Formula, Space group, experiment, Theory, Remark, Result
Cu2MnTiS4, I-42m, -, HSE06, -, electronic dielectric constant 7.84; refr. index 2.80; optical anisotropy Δn 0.137; sub-gap reflectivity R 0.224; electronic dipole polarizability 25.6 Å³ per formula unit
La3CuGeSe7, P63, -, r2SCAN and r2SCAN+rVV10, -, electronic dielectric constant 7.98; ionic contribution to the dielectric constant 7.52; refr. index 2.82; optical anisotropy Δn 0.043; sub-gap reflectivity R 0.228; electronic dipole polarizability 51.1 Å³ per formula unit
paraelectric SbSI, Pnma, "SbSI (phase not stated): electronic permittivity 10 (along c, 295 K)", PBE, -, electronic dielectric constant 8.22
MgBeTe2, I-42d, -, r2SCAN and r2SCAN+rVV10, -, electronic dielectric constant 5.96; ionic contribution to the dielectric constant 2.11; refr. index 2.44; optical anisotropy Δn 0.014; sub-gap reflectivity R 0.175; electronic dipole polarizability 16.3 Å³ per formula unit
Li2BeSiO4 (lithium beryllium silicate), Pc, -, HSE06, -, electronic dielectric constant 2.63; minimum optical phonon frequency at q = 0 208 cm^-1; wavenumber of the highest vibrational mode at the Brillouin zone center with TO–LO splitting 1076 cm^-1
Cu2InAlSeS3, P1, -, HSE06, -, electronic dielectric constant 6.37; refr. index 2.52; optical anisotropy Δn 0.027; sub-gap reflectivity R 0.187; electronic dipole polarizability 25.1 Å³ per formula unit
BeSe, F-43m, electronic permittivity 6.1, r2SCAN, a coarse k-mesh leaves it low, electronic dielectric constant 5.5
CuMg2V2O8, P21/c, -, r2SCAN and HSE06, -, electronic dielectric constant 3.87; ionic contribution to the dielectric constant 5.21; refr. index 1.97; optical anisotropy Δn 0.100; sub-gap reflectivity R 0.106; electronic dipole polarizability 16.8 Å³ per formula unit
Ba3MgNb2O9 (barium magnesium niobate), P-3m1, -, HSE06, -, electronic dielectric constant 4.26; refr. index 2.06; optical anisotropy Δn 0.028; sub-gap reflectivity R 0.121; electronic dipole polarizability 25.6 Å³ per formula unit
RuOF, P42/m, -, r2SCAN and HSE06, -, electronic dielectric constant 6.37; ionic contribution to the dielectric constant 3.24; refr. index 2.52; optical anisotropy Δn 0.583; sub-gap reflectivity R 0.187; electronic dipole polarizability 5.30 Å³ per formula unit
Sr3CuIrO6, C2/c, -, HSE06, -, electronic dielectric constant 4.35; refr. index 2.09; optical anisotropy Δn 0.230; sub-gap reflectivity R 0.124; electronic dipole polarizability 19.1 Å³ per formula unit
BiCO3, R-3m, -, HSE06, -, electronic dielectric constant 4.99; refr. index 2.23; optical anisotropy Δn 0.121; sub-gap reflectivity R 0.146; electronic dipole polarizability 9.06 Å³ per formula unit
cubic LiRhO2, -, -, r2SCAN, -, electronic dielectric constant 6.14; ionic contribution to the dielectric constant 17.6; refr. index 2.48; optical anisotropy Δn 0.000; sub-gap reflectivity R 0.181; electronic dipole polarizability 5.74 Å³ per formula unit
GeVO4, Cmmm, -, PBEsol+U, -, electronic dielectric constant 6.81; ionic contribution to the dielectric constant 36.4; refr. index 2.61; optical anisotropy Δn 0.343; sub-gap reflectivity R 0.199; electronic dipole polarizability 9.06 Å³ per formula unit
TlAs2O6, P-31m, -, HSE06, -, electronic dielectric constant 3.91; refr. index 1.98; optical anisotropy Δn 0.033; sub-gap reflectivity R 0.108; electronic dipole polarizability 13.5 Å³ per formula unit
CsRbHfWB2O9, Cc, -, r2SCAN, -, electronic dielectric constant 2.60; minimum optical phonon frequency at q = 0 12 cm^-1; wavenumber of the highest vibrational mode at the Brillouin zone center with TO–LO splitting 1434 cm^-1